Computed values

Al(NO$_3$)$_2$F (space group P4$_1$) by r²SCAN+rVV10 → computed E$_g$^dir 4.13 eV
Ce₄US₁₀ (space group #87) by r2SCAN → effective mass of electrons 21.00 m_e
Ca4LaO(BO3)3 (space group Cm) by HSEsol → shear modulus of a randomly oriented polycrystal 42.6 GPa, tensile modulus (isotropic) 113 GPa, Poisson coefficient ν in the isotropic approximation 0.323, elastic constant C$_{11}$ 166 GPa, elastic constant C$_{12}$ 70.7 GPa, elastic constant C$_{13}$ 86.3 GPa
BaMgPt$_2$O$_6$ (space group P6$_3$/mcm), temperature: 300 by Boltzmann equation in PET-MAD, on a structure that the potential relaxed and DFT didn't → relative weight of the Wigner coherence term in κ$_{lat}$ at 300 K (BTE with an ML interatomic potential) 2.03 %, fractional four-phonon scattering rate Γ$_4$/Γ$_{tot}$ of heat-carrying phonons at 300 K from the Boltzmann transport equation (BTE) using an ML interatomic potential 4.6 %, phonon mean free path at 50% cumulative lattice thermal conductivity at 300 K (BTE, machine-learning potential) 24.8 nm, MLIP lattice thermal conductivity in the a direction at 300 K from the phonon BTE 12.61 W/(m K), b-axis lattice thermal conductivity at 300 K (machine-learned interatomic potential, phonon BTE) 12.61 W/(m K), phonon thermal conductivity along the c axis at 300 K from the BTE with an ML potential 2.26 W/(m K)
Sr$_2$AuIn$_5$ (space group Cmcm) by r2SCAN → L* value 82, a* 1, b* value -1, CIELAB chroma C* 2
C49 HfSi2 (space group Cmcm) by PBEsol → average volume per atom 15.9 Å^3/atom [experiment: volume = 16.23 Å³/atom (diffraction)]
Si$_2$BAs (space group I-42d) by r2SCAN → dE_g/dP -15.7 meV/GPa, computed derivative of the band gap with respect to ln V 1.78 eV, computed logarithmic volume derivative of the minimum direct bandgap 1.78 eV, inverse volume compressibility 113 GPa
TiGeO$_4$ (space group P2$_1$/c) by r2SCAN → crystallographic density D$_x$ 5.18 g cm⁻³, energy relative to competing phases 46 meV per atom, cohesive energy 5.85 eV per atom
FeGa2Se4 (space group P-42m) by r2SCAN → computed E$_g$^dir 1.04 eV
Cr$_3$PtAu$_4$ (space group P2/m) by r2SCAN → total magnetic moment per atom 0.00 μB/atom
(NHXeSF$_5$)(AsF$_6$) (space group P-1) by r²SCAN+rVV10 → mean atoms-in-molecules (AIM) charge on As 3.26 e, mean atoms-in-molecules (AIM) charge on N -0.86 e, mean atoms-in-molecules (AIM) charge on H 0.51 e, mean atoms-in-molecules (AIM) charge on Xe 0.95 e, mean atoms-in-molecules (AIM) charge on S 3.73 e, mean atoms-in-molecules (AIM) charge on F -0.69 e
LiScSi$_2$O$_6$ clinopyroxene (space group P2$_1$/c) by r2SCAN → Li-site V$_{zz}$ -0.165 ×10²¹ V/m², EFG asymmetry parameter η at the Li site 0.16, magnitude of the Li quadrupole coupling constant 0.159 MHz, highest nuclear quadrupole resonance frequency of lithium 0.080 MHz, Sc-site V$_{zz}$ -1.15 ×10²¹ V/m², EFG asymmetry parameter η at the Sc site 0.88
PdAlCrO6 (space group P42nm) by r2SCAN → average on-site force constant of Pd 614 N/m, average on-site force constant of Al 273 N/m, average on-site force constant of Cr 371 N/m, average on-site force constant of O 262 N/m
La2CoNi2 (space group Immm) by r2SCAN → La-site V$_{zz}$ 9.34 ×10²¹ V/m², EFG asymmetry parameter η at the La site 0.60, magnitude of the La quadrupole coupling constant 46.5 MHz, highest nuclear quadrupole resonance frequency of lanthanum 9.59 MHz, Co-site V$_{zz}$ -1.51 ×10²¹ V/m², EFG asymmetry parameter η at the Co site 0.44
VNi5Ga4 (space group P4/mmm) by r2SCAN → resistivity × MFP, worst axis 13.9 ×10⁻¹⁶ Ω m², current spin polarization 3 %
Ga7N2P4As (space group R3m) by MACE-MPA-0 (machine-learned potential) → average volume per atom 18.6 Å^3/atom